[DD-RSH-CAM] NaLuS2 [R-3m], Zr on Lu's site (remark: further charges may be stable): E(0/+) - E_VBM = 2.93 eV, E_CBM - E(0/+) = 1.08 eV, E(-/0) - E_VBM = 3.67 eV, E_CBM - E(-/0) = 0.33 eV
[r2SCAN with HSE06 band edges] Zn₂VN₃ [Cmc2₁], O_N defect, site 8b at 0.15 0.18 0.39 (remark: further charges may be stable): E(0/+) - E_VBM = 2.19 eV, E_CBM - E(0/+) = 0.16 eV
[r²SCAN] Ba₃Mg₄Au₄ [I-43m]: interband contribution to ε2 at 0.5 eV = 73, interband contribution to ε2 at 0.75 eV = 40, interband contribution to ε2 at 1 eV = 32, interband contribution to ε2 at 1.25 eV = 25, interband contribution to ε2 at 1.5 eV = 19, interband contribution to ε2 at 2 eV = 10
[r²SCAN] Ca₂PtO₄ [Cmmm]: K/G = 1.96, speed of sound (longitudinal) = 5.66 km s⁻¹, transverse wave speed cT = 3.12 km s⁻¹, average elastic wave velocity vm = 3.48 km s⁻¹, Debye temperature (ΘD) = 426 K, minimum lattice thermal conductivity = 1.1 W/m·K
[r2SCAN and r2SCAN+rVV10] KNaTe [Pnma]: highest polar longitudinal optical phonon frequency = 191 cm^-1
[r²SCAN] Mg2Rh6N [Fm-3m]: bulk elastic modulus = 210 GPa
[r2SCAN+rVV10 with HSE06 band edges] orthorhombic LaCrO₃(100) with an orthorhombic BaTiO₃(010) overlayer: VBM of BaTiO₃ relative to LaCrO₃ = -0.85 eV, CBM of BaTiO₃ relative to LaCrO₃ = -1.74 eV
[r²SCAN] Sr2MnNbO6 [I4/m], (100) surface, ending in 2 O over Sr2MnNbO2: magnetic moment within the atomic spheres of the uppermost Mn atoms = 2.97 μ_B
[r²SCAN] Sr2Ta2O7 [Cmcm]: high-frequency dielectric constant = 4.12, wavenumber of the lowest optical phonon at the Γ point = -15 cm^-1, wavenumber of the highest vibrational mode at the Brillouin zone center with TO–LO splitting = 880 cm^-1
[r2SCAN+U] Cs₂Ni₃F₈ [C2/m]: θCW = 1.1 K
[r2SCAN with HSE06 band edges] Ag₂ZnSnS₄ [I-4], N_S defect, in the growth that favours it most: energy of defect formation with the Fermi level at the gap centre = 3.39 eV
[r2SCAN+rVV10] GaS₂ [P-1], at 600 K: κL along a = 4.8 W/m·K, lattice thermal conductivity along [010] = 0.75 W/m·K, LTC along the c-axis = 3.4 W/m·K
[r2SCAN0] sphalerite ZnTe: Debye temperature (ΘD) = 234 K [measured: Debye temperature = 223 K (zincblende, from elastic constants, low-temperature limit)]
[strained cells' stresses (r2SCAN)] Mg₂SnSiP₄ [I-4]: P-wave modulus M as provided to AMSET = 116 GPa
[r²SCAN] BeGeAsP [Cc]: elastic modulus c46 = -0.7 GPa
[PET-OMAD-S (machine-learned potential)] K4Au2PBi [Amm2]: formation enthalpy = -0.42 eV/atom
[r2SCAN+rVV10 with HSE06 band edges] cubic Cs₂SnCl₆(110) with a TiO₂(101) [I4₁/amd] overlayer: VBM of TiO₂ relative to Cs₂SnCl₆ = 0.0896 eV, CBM of TiO₂ relative to Cs₂SnCl₆ = -0.237 eV
[r2SCAN+U] SrFeO(BO₃) [Pnma]: bulk elastic modulus = 111 GPa
[r2SCAN+rVV10] ZnSnSb₂ [I-42d], V_Sb[0] defect, Sb-rich: energy of formation with atoms fixed at their unrelaxed positions = 2.70 eV
[r2SCAN+U] NiCoP2O7 [C2]: elastic modulus c46 = -3.8 GPa
[PET-OMat-S (machine-learned potential)] Y₂PdAu₃Ga₄ [C222], Sn_Ga defect (site 2 of 3), 1 in 12: energy of substitution = 0.34 eV
[r²SCAN] Gd₅Pt₂In₄ [Pbam]: total magnetic moment per atom = 0.73 Bohr magnetons per atom
[r2SCAN+rVV10] fcc Pd(111) grown on trigonal HfS₂(0001): shortest distance across the interface = 2.25 Å, interface dipole potential step ΔV = -0.0448 eV
[HLE17] PtPd [P-6m2], (11-20) surface plane, 9.5 Å film: calculated band gap = 0.00 eV
[r²SCAN] TlIn(SeO₄)₂ [C2/m]: energy above hull (E_hull) = 0.0 meV/atom, cohesive energy (E_coh) = 3.70 eV/atom, crystal density = 5.06 g/cm³, ΔEf with SOC = -0.997 eV/atom
[r²SCAN] V₇Rh₆ [R-3m]: g(EF) = 0.78 per eV per atom
[r²SCAN] 8H-SiC [P63mc], +0.5% biaxial strain in the (0001) plane: calculated band gap = 2.14 eV [measured: unstrained SiC (8-layer polytype, P63mc): band gap = 2.8 eV (optical)]
[GGA-PBEsol] Cs3RbS2 [P-4m2]: frequency of the lowest Γ-point optical mode (negative values denote imaginary frequencies) = 39.08 cm^-1, direction-averaged optical dielectric constant = 3.559, orientation-averaged phonon thermal conductivity at 300 K = 1.107 W/m·K, κL perpendicular to c at 300 K = 1.125 W/m·K, c-axis lattice thermal conductivity at 300 K = 1.069 W/m·K, directionally averaged lattice thermal conductivity at 300 K without isotope scattering = 1.107 W/m·K
[r²SCAN] Co19Si8B4 [C2]: 3d-projected electron count per Co site in the occupied bands = 7.9, occupied Co 3d band centre relative to EF = -2.47 eV, 3p-projected electron count per Si site in the occupied bands = 3.0, occupied Si 3p band centre relative to EF = -4.90 eV, 2p-projected electron count per B site in the occupied bands = 2.7, occupied B 2p band centre relative to EF = -5.37 eV
[r²SCAN] Rb₃KRu₂O₈ [P-3m1]: energy above hull (E_hull) = 8 meV/atom, cohesive energy (E_coh) = 4.22 eV/atom, crystal density = 3.80 g/cm³
[r²SCAN] Sc₄ZrN₅ [Immm]: zz component of the Zr electric-field-gradient tensor in its principal axis system = -0.57 ×10²¹ V/m², Zr quadrupolar asymmetry parameter ηQ = 0.20, magnitude of e²qQ/h at the Zr site = 2.42 MHz, frequency of the uppermost Zr NQR line = 0.720 MHz
[r2SCAN+rVV10] Na₂ReBr₆ [R-3], (10-17) surface plane: surface energy per unit area = 0.17 J/m^2